{"compound": "TaPd2Al", "space_group": "Cmmm", "method": "OFR2", "calculated electronic band gap [eV]": 0.00}
{"compound": "Pb4V2O4(Se2O5)(SeO3)4", "space_group": "Fdd2", "system": "geometry: r2SCAN", "method": "r2SCAN0", "calculated electronic band gap [eV]": 4.50}
{"compound": "Al5N2PAs2", "space_group": "R3m", "system": "2 GPa", "method": "HSE06", "calculated electronic band gap [eV]": 0.00}
{"compound": "Bi2NiTiO6", "space_group": "P2_1/c", "method": "HSE06", "calculated electronic band gap [eV]": 3.34}
{"compound": "Ta3NbTe8", "space_group": "R-3m", "method": "r2SCAN+rVV10", "calculated electronic band gap [eV]": 0.00}
{"compound": "C4H6N2Te2Ge", "space_group": "Pmmn", "method": "HSE06+D3", "calculated electronic band gap [eV]": 3.75}
{"compound": "PdPuCl6", "space_group": "C2/m", "method": "HSE06", "calculated electronic band gap [eV]": 1.98}
{"compound": "Cd5Te4S", "space_group": "R3m", "method": "HSE06+D3", "calculated electronic band gap [eV]": 1.19}
{"compound": "C3S", "space_group": "P-43m", "method": "TASK", "calculated electronic band gap [eV]": 5.70}
{"compound": "Mg(H2PO4)2·4H2O", "space_group": "P-1", "method": "r2SCAN+rVV10", "calculated electronic band gap [eV]": 6.27}
{"compound": "Na2BrCl", "space_group": "P4/nmm", "system": "4/4 SL", "method": "SCAN0", "calculated electronic band gap [eV]": 6.79}
{"compound": "CuMnIn2Te4", "space_group": "I-42m", "method": "HSE06", "calculated electronic band gap [eV]": 0.00}
{"compound": "Zn2GeSiP4", "space_group": "I-4", "method": "HSE06", "calculated electronic band gap [eV]": 1.89}
{"compound": "NaAg4Br5", "space_group": "I4/mmm", "system": "(001) plane strained biaxially by -0.8%", "method": "vdW-DF-C09", "calculated electronic band gap [eV]": 0.88}
{"compound": "La2Ti3O9", "space_group": "I23", "method": "HSE06", "calculated electronic band gap [eV]": 3.46}
{"compound": "Ag2CdSiTeS3", "space_group": "Cm", "method": "B3LYP", "calculated electronic band gap [eV]": 1.71}
{"compound": "ScAlN2", "space_group": "R-3m", "method": "LDA", "calculated electronic band gap [eV]": 0.64}
{"compound": "Zn2HfZrN4", "space_group": "P2/m", "method": "HISS+SOC", "calculated electronic band gap [eV]": 2.93}
{"compound": "NiFe2TiO6", "space_group": "R3", "method": "r2SCAN", "calculated electronic band gap [eV]": 1.00}
{"compound": "BaYAuTe3", "space_group": "P2_1/m", "method": "LDA", "calculated electronic band gap [eV]": 0.19}
{"compound": "La2YZnS5", "space_group": "Cmc21", "method": "HSE06", "calculated electronic band gap [eV]": 0.00}
{"compound": "W3BC3", "space_group": "Imm2", "system": "on the lattice of V3BC3", "method": "HSE06", "calculated electronic band gap [eV]": 0.00}
{"compound": "GaAl4SbAs4", "space_group": "Imm2", "system": "6 GPa", "method": "r2SCAN", "calculated electronic band gap [eV]": 1.02}
{"compound": "Ba2CrMoO6", "space_group": "I4/mmm", "method": "HSE06", "calculated electronic band gap [eV]": 1.22}
{"compound": "TlFeAlF6", "space_group": "C2", "method": "HSE06", "calculated electronic band gap [eV]": 4.00}
{"compound": "Li2PaSbO6", "space_group": "R-3", "method": "r2SCAN", "calculated electronic band gap [eV]": 3.51}
{"compound": "U2PdGa3", "space_group": "P6_3/mmc", "method": "r2SCAN", "calculated electronic band gap [eV]": 0.00}
{"compound": "HgBr2", "space_group": "Cmc21", "method": "rev-vdW-DF2", "calculated electronic band gap [eV]": 2.04, "experiment": "band gap = 3.6 eV (diffuse reflectance)"}
{"compound": "Sr2Mn2Cu15", "space_group": "R-3m", "method": "r2SCAN", "calculated electronic band gap [eV]": 0.00}
{"compound": "Mg2HgZnSe4", "space_group": "I-42m", "method": "HSE06", "calculated electronic band gap [eV]": 2.13}
{"compound": "Si3GeC6", "space_group": "Cm", "system": "under biaxial strain of +1.5% in the (100) plane, other dimensions fixed", "method": "PBEsol", "calculated electronic band gap [eV]": 0.51}
{"compound": "Ti4TaRu3Al2", "space_group": "P4mm", "method": "HISS", "calculated electronic band gap [eV]": 0.00}